Compound	Symmetry	Case	Functional	Atomic volume [Å³/atom]	experimental value
Ti2Sn	I4/mmm, No. 139	-	GGA-PBEsol	17.8	Ti2Sn (P63/mmc): volume 17.81 Å³/atom (diffraction)
MgAg2SnSe4	I-42m, No. 121	-	AM05	27.0	-
Sn2ZnCdTe4	P3m1, No. 156	2 + 2 superlattice	DFT-LDA	32.5	-
MgCoTe3	Pmn2_1, No. 31	-	r2SCAN+rVV10	23.7	-
NbVO5	Pmn2_1, No. 31	+1.6% biaxial strain in the (001) plane	vdW-DF3-opt1	13.3	-
TiCrB4	Pbam	-	r2SCAN meta-GGA	8.4	-
yttrium monotelluride (YTe)	P6_3/mmc, No. 194	-	r2SCAN+rVV10	29.3	YTe (Fm-3m): volume 28.57 Å³/atom (diffraction)
Rh8Fe	I4/mmm, No. 139	at 4 GPa	r2SCAN meta-GGA	13.4	-
In3AlSbAs3	Pmm2, No. 25	-	GGA-PBEsol	28.3	-
C10H6N2O2	P-1, No. 2	-	r2SCAN+rVV10	10.3	volume 11.17 Å³/atom (293 K, diffraction)
Tc3CO	P-3m1	-	r2SCAN meta-GGA	11.7	-
FeRh5In4	P4/mmm, No. 123	-	r2SCAN meta-GGA	15.8	-
Fe2OF3	Cmcm, No. 63	-	r2SCAN+U	11.6	-
Ti6C3S2	C2/m, No. 12	+2% biaxial strain in the (100) plane	r2SCAN meta-GGA	13.5	-
V3IrRh2	C2/m, No. 12	-	OFR2	13.4	-
GdMo2SbO9	C2/c, No. 15	-	r2SCAN meta-GGA	15.9	-